{"formula": "Y4Fe6NiSi9", "sg": "C2", "xc": "DFT (r2SCAN)", "heat of formation [eV/atom]": -0.57}
{"formula": "trigermanium tetranitride (Ge3N4)", "sg": "P31c", "xc": "DFT (r2SCAN)", "lattice contribution to the thermal conductivity along a at room temperature (Boltzmann transport, r2SCAN functional) [W/m·K]": 38.85, "κL along b at room temperature (r2SCAN, phonon BTE) [W/m·K]": 38.85, "κL,c(300 K) from DFT (r2SCAN) + phonon BTE [W/m·K]": 59.02, "phonon mean free path at 50% cumulative lattice thermal conductivity at room temperature (BTE, r2SCAN) [nm]": 348.2, "isotope-pure κph at room temperature, averaged over directions (BTE, r2SCAN) [W/m·K]": 49.62, "4-phonon to total scattering rate ratio for heat-carrying modes (phonon BTE, r2SCAN, 300 K) [%]": 2.9}
{"formula": "ordered Hf0.5Ti0.5O2", "sg": "I4_1/a", "case": "Ti on the Hf site (TiHf)", "xc": "r²SCAN with HSE06 band edges", "emission bandwidth at room temperature for hole capture by a center of charge -1 [eV]": 0.55}
{"formula": "ordered Ba0.5Ca0.5O", "sg": "Pnma", "case": "Ce-for-Ca substitution (CeCa)", "xc": "r²SCAN with HSE06 band edges", "remark": "further charges may be stable", "unpaired-electron count n_unp at a net charge of +2": 0.00, "unpaired-electron count n_unp at a net charge of +1": 1, "unpaired-electron count n_unp at a net charge of 0": 2}
{"formula": "indium gallium zinc oxide (InGaZnO4)", "sg": "P2/m", "case": "Al–F defect pair (AlGa–FO), alloy with ordered site occupancy", "xc": "DFT (r2SCAN)", "Eb (positive means attraction) for Al_Ga^{0} + F_O^{1+} → (Al_Ga–F_O)^{1+} [eV]": 0.06}
{"formula": "V contact to Ga2AsP(110)", "xc": "DFT (r2SCAN)", "energy per unit interface area [J/m2]": 0.324}
{"formula": "disodium tetrasulfide (NaS2)", "sg": "I-42d", "xc": "DFT (r2SCAN)", "r2SCAN gap without SOC [eV]": 2.28}
{"formula": "Pt5Ti5Ge2Si3", "sg": "Imm2", "case": "neutral Ge on the Si site (GeSi) (site 2 of 2), 30-atom supercell, referenced to the pure elements", "xc": "hybrid DFT (HSE06)", "remark": "doubtful: it includes the strain energy of another functional's geometry", "energy of formation [eV]": 0.21}
{"formula": "guanajuatite (bismuth triselenide)", "case": "-0.75% [010] uniaxial strain", "xc": "DFT (PBEsol)", "atomic volume [Å³/atom]": 27.4, "experiment": "unstrained Bi2Se3 (Pnma): volume 28.11 Å³/atom (diffraction)"}
{"formula": "Pnma Na2S5(110) on Fm-3m Na2O(110)", "xc": "r²SCAN+rVV10", "ideal work of separation (W_sep) [J/m2]": 0.586, "d_min (film–substrate) [Å]": 1.73, "interface dipole potential [eV]": 0.385}
{"formula": "GaInSe3", "sg": "Cmc2_1", "xc": "rVV10", "hole eff. mass (directional harmonic avg.) [mₑ]": 0.570, "GH [GPa]": 11.32, "VRH Young's modulus [GPa]": 30.64, "Poisson's ratio (Voigt–Reuss–Hill average)": 0.353}
{"formula": "In4Ca9", "sg": "I4/m", "xc": "DFT (r2SCAN)", "shear modulus [GPa]": 12.5, "Young's modulus (Y) [GPa]": 32.7, "Poisson's ratio σ": 0.31, "ρ_calc [g/cm3]": 3.17, "bulk modulus (K) [GPa]": 28.3}
{"formula": "C16H14O6Zn", "sg": "P2_1", "xc": "r²SCAN+rVV10", "principal EFG component Vzz at the Zn site [×10²¹ V/m²]": -4.18, "EFG asymmetry parameter η at the Zn site": 0.73, "unsigned quadrupole coupling constant (QCC) of Zn [MHz]": 12.3, "highest zero-field quadrupole resonance frequency of the Zn nuclei [MHz]": 3.42}
{"formula": "NbIr3", "sg": "Pm-3m", "case": "+3% uniaxial strain along [110], other dimensions held", "xc": "hybrid DFT (HSE06)", "remark": "without LO-TO splitting", "highest phonon wavenumber at q = 0 (without LO–TO splitting) [1/cm]": 181}
{"formula": "Sr3Mg2Sn4", "sg": "C2/m", "xc": "DFT (r2SCAN)", "density of states at the Fermi energy including spin-orbit interaction [per eV per atom]": 0.22}
{"formula": "KCl(100) [Fm-3m] on top of CaMg2Sb2(10-11) [P-3m1]", "xc": "r²SCAN+rVV10 with HSE06 band edges", "ΔEv (KCl relative to CaMg2Sb2) [eV]": -4.83, "ΔEc (KCl relative to CaMg2Sb2) [eV]": 0.587}